crystal & space group & case & functional & remark & total magnetic moment per atom [Bohr magnetons per atom] & expt. \\
\hline
MnNi$_{6}$Ga & #123 & - & DFT-r2SCAN & - & 0.82 & - \\
LaCe$_{3}$Ti$_{4}$O$_{12}$ & #6 & - & r²SCAN+U & - & 0.35 & - \\
GdMnSi & #129 & ε$_{biax}$ = +1% in the (100) plane & DFT-PBEsol & - & 3.07 & unstrained GdMnSi (P4/nmm): saturation moment per atom 1.667 μB (magnetisation) \\
monoclinic UTl$_2$Na$_3$S$_6$ & C2/m, monoclinic & - & DFT-r2SCAN & - & 0.08 & - \\
V2MnIr2CuAl2 & P-4m2 & - & DFT-r2SCAN & - & 0.00 & - \\
Y$_{5}$SbTe$_{4}$ & #139 & - & r²SCAN+rVV10 & - & 0.00 & - \\
Mn$_{3}$RuN & #47 & - & DFT-r2SCAN & - & 0.00 & - \\
BaAl2ON2 & Pca21 & - & r²SCAN+rVV10 & - & 0.00 & - \\
PbNiCr$_{2}$O$_{8}$ & #164 & - & r²SCAN+U & - & 0.17 & - \\
Co$_{4}$Ag$_{2}$AlSn & #123 & (1+1) SL & DFT-r2SCAN & doubtful: it relaxed to a cell whose proportions differ from the given one's by over 8% & 0.72 & - \\
TiGeRuO6 & P-1 & - & DFT-r2SCAN & - & 0.00 & - \\
Ni$_{4}$Pt$_{3}$ & #166 & - & DFT-r2SCAN & - & 0.59 & - \\
Nb$_{25}$S$_{48}$ & #8 & - & DFT-r2SCAN & - & 0.00 & - \\
Fe$_{3}$Co$_{4}$Cu & #123 & - & WC & - & 1.76 & - \\
MgCdSi$_{2}$P$_{4}$ & #82 & - & DFT-r2SCAN & - & 0.00 & - \\
Y$_{2}$Ge & #189 & - & DFT-PBEsol & the magnetic order is undecided & 0.00 & - \\